Crystal  Symmetry  Method  Remark  K_0 [GPa]  experimental value
PrNiGe  Pnma  DFT (r2SCAN)  -  70  -
magnesium scandium aluminum sulfide (MgScAlS₄)  Imma, #74  PET-OMAD-S (machine-learned potential)  -  82  -
magnesium tin sulfide (MgSnS₃)  C2/c, #15  MACE-MPA-0 (machine-learned potential)  -  45  -
C₃₀H₂₂Co₂N₄O₁₀  P1̄, #2  r2SCAN+rVV10  -  35  -
CaRuAsF  P4/nmm  DFT (r2SCAN)  -  90  -
chromium titanium oxide (Cr₂Ti₅O₁₃)  P1̄, #2  r2SCAN+U  -  206  -
lanthanum aluminum vanadium sulfide (La₃AlVS₇)  P6₃, #173  DFT (r2SCAN)  -  59  -
Cr-Pd-Au compound CrPd₂Au₆  C2/m, #12  DFT (r2SCAN)  -  154  -
lanthanum yttrium rhodium silicide (LaYRh₄Si₄)  P4/mmm, #123  DFT (r2SCAN)  -  142  -
Ca₁₀As₆O₂₄Se  P3̄, #147  DFT (r2SCAN)  -  83  -
calcium iron ruthenium boride (CaFeRuB₂)  I4̄m2, #119  DFT (r2SCAN)  -  88  -
akimotoite (magnesium metasilicate)  -  DFT (r2SCAN)  -  216  bulk modulus 212 GPa (ilmenite structure, 298 K, adiabatic)
FeCo2Ga3  P4/mmm  DFT (r2SCAN)  doubtful: it relaxed to a cell whose proportions differ from the given one's by over 8%  126  -
nickel gold germanide (Ni₂AuGe₄)  R3̄m, #166  DFT (r2SCAN)  -  122  -
Sr5Ge3  I4/mcm  DFT (r2SCAN)  -  32  -
iron diboride (FeB₂)  Pnma, #62  DFT (r2SCAN)  -  327  -
ordered HgSn₀.₅Si₀.₅As₂  I4̄, #82  DFT-PBEsol  -  60  -
Ti-Mo-Ru compound Ti₃MoRu₂  P4/mmm, #123  SevenNet-0 (machine-learned potential)  -  200  -
benitoite-type TiBaSi₃O₉  -  HSE06+D3  -  126  bulk modulus 117.9 GPa (benitoite, low-pressure hexagonal, single crystal, single-crystal X-ray diffraction compression)
cubic rubidium calcium fluoride  -  hybrid DFT (HSE06)  -  51  bulk modulus 50.33 GPa (cubic perovskite, 298 K, adiabatic, from single-crystal elastic constants, ultrasonic pulse)
holmium nickel antimonide (Ho₅Ni₂Sb)  I4/mcm, #140  DFT (r2SCAN)  -  70  -
Sc8RuSn2  Immm  DFT (r2SCAN)  -  74  -
ordered SnS₀.₂₅Se₀.₅Te₀.₂₅  P2/m, #10  DFT (LDA)  -  57  -
Zr-Zn-Al compound Zr₂Zn₂Al  Cmmm, #65  DFT (r2SCAN)  -  114  -
Al₂Mg₅Ca₆Si₁₁O₃₆  P1, #1  DFT (r2SCAN)  -  121  -
cubic perovskite potassium niobate  -  DFT-PBE  -  176  KNbO3 (Amm2): bulk modulus 142 GPa (high-pressure X-ray diffraction)
Pd4Hg3  Immm  DFT-PBEsol  -  152  -
CrO3  Ama2  r2SCAN+U+rVV10  -  23  -
SbP₅  P2₁/m, #11  SevenNet-l3i5 (machine-learned potential)  -  41  -
B2 TlMg  -  DFT (r2SCAN)  -  41  -
SnSc₆Ge₂Se₃  C2/m, #12  DFT (r2SCAN)  -  76  -
Ta-Nb-Mo compound Ta₂Nb₃Mo₂  R3̄m, #166  DFT (r2SCAN)  -  207  -